First-principles data

Task: estimate the r2SCAN+rVV10 result for B2 ScAl.
Answer: magnetization M 0.0 Bohr magnetons per atom

Task: estimate the r2SCAN+rVV10 result for Cs<sub>2</sub>NiCl<sub>6</sub> in Fm-3m.
Answer: formation energy -1.5 eV/atom

Q: What does HSEsol give for AlBP<sub>2</sub> in P-4m2 (under an applied pressure of 5 GPa)?
A: The computed min. direct gap is 1.279 eV.

Task: estimate the r²SCAN result for K<sub>4</sub>MnN<sub>3</sub> in C2/m.
Answer: average volume per atom 26 Å³/atom

Task: estimate the PET-MAD-S 1.6 (machine-learned potential) result for Sc<sub>2</sub>AlIn<sub>3</sub>N<sub>6</sub> in C2/m.
Answer: bulk modulus B<sub>0</sub> 207 GPa

Task: estimate the r²SCAN result for rorisite (CaFCl) in P4/nmm (under an applied pressure of 2 GPa).
Answer: average volume per atom 17 Å³/atom
When CaFCl (P4/nmm) at ambient pressure is measured, the volume is 17.23 Å³/atom (diffraction).

Q: What does GGA-PBE give for KFeSe<sub>2</sub> in C2/c?
A: The density is 3.73 g/cm3, the energy above the convex hull of competing phases is -43 meV per atom and the atomization energy per atom is 3.50 eV/atom.

Task: estimate the r²SCAN result for MnSnO4 in I41md.
Answer: density 6.17 g/cm3, energy above the convex hull of competing phases 66 meV per atom and atomization energy per atom 4.85 eV/atom

Task: estimate the r²SCAN result for ordered Ta<sub>0.5</sub>Nb<sub>0.5</sub>RuSb in P-4m2 (remark: doubtful: it includes the strain energy of another functional's geometry).
Answer: alloy formation enthalpy from the F-43m parent compounds TaRuSb and NbRuSb -1.216 meV per atom

Task: estimate the r²SCAN result for Ba<sub>10</sub>O in P-4.
Answer: density 3.27 g/cm3, atomization energy per atom 2.61 eV/atom and D(E<sub>F</sub>) 0.96 per eV per atom

Q: What does GGA-PBEsol give for TiMo<sub>2</sub> in I4/mmm?
A: The average DOS within approximately ±0.2 eV of the Fermi level is 0.759 states/eV per atom, the average v<sub>F</sub> is 5.011 10⁵ m/s, the Voigt–Reuss–Hill shear modulus is 94.27 GPa, the polycrystalline Young's modulus (Hill) is 246.0 GPa, the elastic stiffness c11 is 412.9 GPa and the elastic stiffness c12 is 106.8 GPa.

Q: What does r²SCAN give for BeCN<sub>2</sub> in Cmc2<sub>1</sub> (remark: without LO-TO splitting)?
A: The highest-frequency Γ mode without LO–TO splitting is 1487 cm⁻¹.